DFT results

When a two-dimensional structure of monoclinic TaSnSe$_4$ (space group C2/m) (2L) is calculated with rVV10, the energy of cleavage is 0.42 J/m².
When electrons as charge carriers in spinel MgRh$_2$O$_4$ is calculated with HSE06 with spin–orbit coupling, the peak relaxation-time-normalized power factor at room temperature is 19 ×10¹⁰ W/(m K² s), the peak relaxation-time-normalized power factor at 600 K is 51 ×10¹⁰ W/(m K² s) and the peak relaxation-time-normalized power factor at 900 K is 85 ×10¹⁰ W/(m K² s).
We ran RPA@PBEsol on tetragonal Fe$_7$Pb (space group I4/mmm) (remark: doubtful: it includes the strain energy of another functional's geometry) and found that its formation energy per atom is 0.14 eV per atom.
When Bi vacancy in Mg3BiN (space group Pm-3m) is calculated with r2SCAN with HSE06 band edges, the 0–0 transition energy for electron capture starting from charge state +2 is 0.83 eV, the reorganization energy for electron capture by the q = +2 defect is 0.25 eV, the mean phonon energy ħω for electron capture at q = +2 is 42 meV, the lower-bound Huang-Rhys factor for capture of an electron by the defect with charge +2 is 5.9, the classical barrier for electron capture by multiphonon emission at a center of charge +2 is 0.34 eV and the emission peak energy for radiative electron capture in charge state +2 is 0.58 eV.
We ran DFT-HSE06 on interstitial Ni in amorphous Ta2O5 (remark: this method failed its lab check; a learned potential made the glass) and found that its site-to-site spread (1σ) of the (+3/+2) transition level above the valence band maximum is 0.35 eV, its site-to-site spread (1σ) of the (+2/+1) transition level above the valence band maximum is 0.43 eV and its site-to-site spread (1σ) of the (+1/0) transition level above the valence band maximum is 0.30 eV.
When Sr2CuGe2O7 (space group P-421m) is calculated with r2SCAN shifted to the HSE06 gap, the long-wavelength refractive index is 1.69, the high-frequency relative permittivity is 2.85, the index of refraction at 589 nm is 1.71, the optical birefringence (λ → ∞) is 0.005, the birefringence (λ = 589 nm) is 0.012 and the reciprocal dispersive power is 41.
When cubic Li$_2$PtGa (space group F$\bar{4}$3m) is calculated with DFT-r2SCAN, the interband contribution to ε$_2$ at 3 eV is 5.0 and the interband contribution to ε$_2$ at 5 eV is 3.9.
When tetragonal Ag$_4$SnSb (space group P4mm) is calculated with DFT-r2SCAN, the silver 4d density of states at the Fermi energy per eV per silver atom is 0.056, the tin 5s density of states at the Fermi energy per eV per tin atom is 0.053, the tin 5p density of states at the Fermi energy per eV per tin atom is 0.55, the antimony 5s density of states at the Fermi energy per eV per antimony atom is 0.024 and the antimony 5p density of states at the Fermi energy per eV per antimony atom is 0.59.
When cubic La$_3$BiN (space group Pm$\bar{3}$m) is calculated with r2SCAN+rVV10, the plasma frequency is 4.83 eV, the v$_F$,rms is 5.42 ×10⁵ m/s and the λ × ρ$_0$ is 12.0 ×10⁻¹⁶ Ω m².
When a strontium vacancy defect in monoclinic SrV$_2$O$_6$ (space group C2/m) is calculated with DFT-HSE06 (remark: The perfect crystal gains by a distortion that a defect or a carrier set off in another calculation, so it is probably unstable at 0 K, and these numbers are for the undistorted form), the (4+/3+) level relative to the valence band maximum is 0.43 eV, the (4+/3+) level's depth below the conduction band minimum is 3.57 eV, the (3+/2+) level relative to the valence band maximum is 1.46 eV, the (3+/2+) level's depth below the conduction band minimum is 2.54 eV, the (2+/2-) level relative to the valence band maximum is 1.61 eV and the (2+/2-) level's depth below the conduction band minimum is 2.39 eV.
When orthorhombic CsLaCdS$_3$ (space group Cmcm) is calculated with SOGGA, the average electron effective mass is 0.32 m_0.
When VO (space group P63/mmc) is calculated with DFT-HSE06, the net spin moment is 0.00 Bohr magnetons per atom.
When Sr2Au7Ga (space group P-4m2) is calculated with DFT-r2SCAN, the EFG tensor eigenvalue V$_{zz}$ for Sr is 4.10 ×10²¹ V/m², the EFG asymmetry parameter η at the Sr site is 0.27, the Sr NQCC (absolute value) is 30.2 MHz, the highest Sr NQR frequency is 5.01 MHz, the EFG tensor eigenvalue V$_{zz}$ for Ga is -3.32 ×10²¹ V/m² and the EFG asymmetry parameter η at the Ga site is 0.00.
When fluorine on the oxygen site in trigonal AgAsTeO$_6$ (space group P$\bar{3}$1c) (equilibrated with the crystal's decomposition phases) is calculated with r2SCAN with HSE06 band edges (remark: further charges may be stable), the formation energy ΔE$_f$ with the Fermi level at the center of the bandgap is 1.05 eV.
We ran DFT-r2SCAN on tetragonal ordered KMg$_{0.5}$Cd$_{0.5}$As (space group P$\bar{4}$m2) and found that its lowest zone-centre optic mode frequency (negative when imaginary) is 85.94 cm^-1, its isotropic average of the lattice thermal conductivity tensor at room temperature is 2.399 W/(m K), its basal-plane (⊥ c) lattice thermal conductivity at room temperature is 3.038 W/(m K), its lattice thermal conductivity κ$_L$ along c at room temperature is 1.120 W/(m K) and its κ$_l$,avg (300 K, no isotope scattering) is 2.422 W/(m K).
We ran DFT-HSE06 on a random solid solution of B$_{0.929}$Sb$_{0.071}$N (space group P2$_1$/m) (remark: The cell didn't keep the structure that is given, since its atoms moved up to 1.6 Å from their sites, the atoms of one kind of site moved 0.34 Å together and it was strained by 21%, so its values are those of a distorted form) and found that its theoretical bandgap energy is 4.52 eV.
We ran DFT-r2SCAN on monoclinic Gd$_3$SbO$_3$ (space group C2/m) (temperature: 300 K) and found that its κ$_L$ is 2.6 W/(m K), its lattice thermal conductivity κ$_l$ in the absence of isotopic disorder is 2.6 W/(m K), its lattice thermal conductivity at a crystallite size of 100 nm is 1.9 W/(m K), its phonon thermal diffusivity D$_{ph}$ is 1.4 mm²/s, its heat capacity at constant volume (C$_v$) is 1.90 MJ/(m³ K) and its anharmonic linewidth/frequency (heat-capacity-weighted, %) is 3.1.
We ran r2SCAN+rVV10 on a cubic Pd(100)/cubic NbC(100) stack and found that its work of interfacial separation is 3.26 J/m², its d$_{min}$ (film–substrate) is 2.11 Å and its contact potential difference is 1.40 eV.
We ran DFT-r2SCAN on Tl2Mg(SeO3)2 (space group R-3m) and found that its d$_{NN}$(Se–O) is 1.70 Å, its d$_{NN}$(Mg–O) is 2.13 Å and its d$_{NN}$(Tl–O) is 3.00 Å.
We ran DFT-HSE06 on rock-salt ScN (space group Fm$\bar{3}$m) and found that its atomic volume is 11.4 Å^3/atom. Measurements on it find a volume of 11.46 Å³/atom (diffraction).
When Hf2GaC (space group R-3m) is calculated with HISS, the lowest zone-centre optic mode frequency (negative when imaginary) is 121.9 cm^-1.
When WPd2 (space group I4/mmm) is calculated with DFT-r2SCAN, the N(E$_F$) with SOC is 0.71 per eV per atom.
When tetragonal Ta$_3$Mo$_5$ (space group P4/mmm) is calculated with optB88-vdW, the theoretical bandgap energy is 0.00 eV.
When rhombohedral TiSiC$_2$ (space group R3m) (+2% (0001) biaxial strain, out-of-plane dimension fixed) is calculated with DFT-PBEsol (remark: doubtful), the average electronic part of the relative permittivity is 13.98 and the direction-averaged n(0) is 3.739.
When orthorhombic Fe$_5$Al$_6$ (space group Immm) is calculated with DFT-r2SCAN, the d$_{NN}$(Fe–Al) is 2.46 Å.
When a film with its surfaces parallel to the (010) planes of ordered InP$_{0.4}$Sb$_{0.6}$ (roughly 9 angstroms thick, using the ordered phase's crystallographic axes) is calculated with DFT-HSE06, the theoretical bandgap energy is 0.00 eV.
When monoclinic K$_5$ReO$_6$ (space group C2/m) is calculated with DFT-r2SCAN, the hull distance is 0.0 meV per atom, the E$_{coh}$ is 4.25 eV per atom, the crystallographic density D$_x$ is 4.00 g/cm3 and the spin-orbit-corrected formation energy per atom is -1.839 eV per atom.
When the (010) surface of Ba2GaSbS5 (space group Pnma) (ending in Ba over S, from the bulk band edges) is calculated with r2SCAN+rVV10, the surface ionization potential is 3.89 eV.
We ran DFT-r2SCAN on Ta2SeS2 (space group P21/m) and found that its C$_{46}$ is 13.8 GPa.
We ran r2SCAN+rVV10 on triclinic C$_{14}$H$_{20}$MnN$_2$O$_{10}$ (space group P$\bar{1}$) and found that its formation energy per atom is -0.59 eV per atom.
When YGaSe2 (space group R-3m) is calculated with r2SCAN+rVV10, the average Bader charge of Y is 1.93 e, the average Bader charge of Ga is 0.58 e and the average Bader charge of Se is -1.25 e.
We ran DFT-r2SCAN on monoclinic Sr$_7$Au$_5$ (space group C2/m) and found that its strontium 4d density of states at the Fermi energy per eV per strontium atom is 0.48 and its gold 5d density of states at the Fermi energy per eV per gold atom is 0.020.